Computed values

Calculations on PtHfS4 in P2/m, No. 10 with PET-MAD-S 1.6+D3(BJ) (machine-learned potential) yield a volume of 20.5 Å³/atom.
Calculations on GaCo3Fe4 in Im-3m, No. 229 with r2SCAN yield a volume of 11.9 Å³/atom.
With r2SCAN, we obtain for GaAu2Mg in P6_3/mmc, No. 194 a volume of 18.1 Å³/atom. Measurements on GaAu2Mg (P63/mmc) find a volume of 17.91 Å³/atom (297 K, diffraction).
With r2SCAN, we obtain for B2 NaF a volume of 10.9 Å³/atom. As measured, NaF (Fm-3m) has a volume of 12.44 Å³/atom (303 K, diffraction).